Computed values

When CuMg₈ (I4/mmm, no. 139) is calculated with r²SCAN, the width of the hyperbolic region is 0.00 eV and the ⟨ε2^inter⟩ (800–2500 nm) is 62.

When CaAl2 (P63/mmc) is calculated with r²SCAN, the cell volume per atom is 23 Å3/atom. Experiment gives CaAl2 (Fd-3m) a volume of 21.49 Å³/atom (diffraction).

When the (211) ZrHfO₄ surface (P4/nbm, no. 125) (terminated by O (out of HfZrO₂) over half a layer of O, half a layer of O, HfZrO (out of HfZrO₂) and HfZrO₂, from the bulk band edges) is calculated with r²SCAN, the surface ionization potential is 8.3 eV.

When Ga₃InAu₄Sr₂ (P4̄m2, no. 115) is calculated with r²SCAN, the CIE L* is 87, the CIELAB red-green coordinate a* is -2, the color parameter b* is 4 and the C* is 4.

When Mn₂MgRb₃F₉ (P3̄m1, no. 164) is calculated with HSE06, the calculated band gap Eg is 5.9 eV.

When C₃₂H₁₆F₁₂N₆O₄S₈Zn (P1̄, no. 2) is calculated with r2SCAN+rVV10, the distance to the convex hull is 341 meV atom⁻¹, the atomisation energy per atom is 4.94 eV atom⁻¹ and the ρ is 1.91 g/cm3.

When ZnAgYLa (F4̄3m, no. 216) is calculated with r²SCAN (remark: without LO-TO splitting), the highest phonon wavenumber at q = 0 (without LO–TO splitting) is 127 cm⁻¹.

We ran r²SCAN on orthorhombic W₃In₂O₁₂ and found that its Fröhlich α (electrons) is 8.37 and its mean longitudinal optical phonon energy is 50 meV.

We ran r2SCAN+rVV10 on La₆As₂PTe₃ (C2/m, no. 12) and found that its real part of the dielectric constant at a wavelength of 633 nm is 6.9 and its imaginary part of the dielectric function at 633 nm is 1.5.

We ran r²SCAN on ZrCu₂Ca₂S₅ (C2/m, no. 12) and found that its average electron effective mass is 0.50 m_0.

When PdNi₃TiZrHfAs₄ (Pm, no. 6) is calculated with r²SCAN, the mean Bader basin volume V_Bader of Hf is 13.4 Å^3, the mean Bader basin volume V_Bader of Zr is 13.4 Å^3, the mean Bader basin volume V_Bader of Ti is 10.6 Å^3, the mean Bader basin volume V_Bader of Ni is 12.8 Å^3, the mean Bader basin volume V_Bader of Pd is 17.7 Å^3 and the mean Bader basin volume V_Bader of As is 20.4 Å^3.

When InCSO₃F₃ (P1̄, no. 2) is calculated with r2SCAN+rVV10, the E_f is -1.5 eV atom⁻¹.

We ran r2SCAN+rVV10 with HSE06 band edges on a rubidium vacancy in Na3As-type Rb₃Sb (site 4f at 1/3 2/3 0.58) (remark: further charges may be stable) and found that its number of singly occupied orbitals in the 0 charge state is 1 and its number of singly occupied orbitals in the -1 charge state is 0.00.

When Mg₂Pb₂S₃Se (R3m, no. 160) is calculated with evGW@r2SCAN, the calculated band gap Eg is 1.5 eV.

When SnNi₄Y (Cmmm, no. 65) is calculated with r²SCAN, the reflectivity (450 nm) is 51 %, the reflectivity (550 nm) is 59 %, the reflectivity (633 nm) is 63 % and the reflectivity (650 nm) is 64 %.

When AuV₂TiN (P4/mmm, no. 123) is calculated with r²SCAN, the nearest-neighbour V–N distance is 2.00 angstrom, the nearest-neighbour Ti–N distance is 2.06 angstrom and the nearest-neighbour Ti–Au distance is 2.83 angstrom.

We ran r2SCAN+rVV10 on NbRbOI₄ (C2, no. 5) and found that its distance to the convex hull is 11 meV atom⁻¹, its atomisation energy per atom is 3.67 eV atom⁻¹, its ρ is 4.90 g/cm3 and its formation enthalpy with spin-orbit coupling is -1.334 eV atom⁻¹.

We ran G0W0+BSE on Ruddlesden–Popper Ti₂Sr₃O₇ and found that its binding energy of the first direct exciton is 0.488 eV, its energy of the first bright exciton is 3.571 eV and its n(589 nm) with excitonic effects is 2.242.

When TaMnLi₃O₆ (C2, no. 5) is calculated with HSE06, the max abs(m) in Mn atomic spheres is 2.64 Bohr magnetons.

When vanadium replacing zirconium (site 1 of 2) in Zr₂Hf₃Se₆Te₄ (P3m1, no. 156) (1 in 6) is calculated with r2SCAN+D3(BJ), the D(E) averaged from about 0.4 eV below to about 0.4 eV above EF is 0.207 states/eV per atom, the spin polarization ratio near the Fermi energy is 27.63 %, the net μ_spin per cell is 1.709 Bohr magnetons and the largest atomic spin magnetic moment is 1.916 Bohr magnetons.

We ran r2SCAN+D4 on BiSr₄Br₅ (C2/m, no. 12) and found that its cell volume per atom is 38 Å3/atom.

When Cu migration by the vacancy mechanism in Cu2CdSiTeSe3 (Cm) (charge: 1, path: the easiest) is calculated with HSE06 on a learned potential's paths, the Em is 0.79 eV.

We ran r²SCAN on Ba3Ga3Si (Imm2) and found that its partial DOS of Ba 5d states at EF per eV and Ba atom is 0.49, its partial DOS of Ga 4s states at EF per eV and Ga atom is 0.014, its partial DOS of Ga 4p states at EF per eV and Ga atom is 0.46 and its partial DOS of Si 3p states at EF per eV and Si atom is 0.22.

When PdZnAgF₆ (C2/c, no. 15) is calculated with r²SCAN, the cell volume per atom is 14 Å3/atom.